| compound | symmetry | measured | theory | remark | result |
|---|---|---|---|---|---|
| ZrSe3 | Cmcm | ZrSe3 (P21/m): volume = 23.74 Å³/atom (diffraction) | r²SCAN+D3(BJ) | - | volume 24 Å³ per atom |
| AgZn3InTe5 | P1, no. 1 | - | PBEsol | doubtful | low-frequency dielectric constant 12 |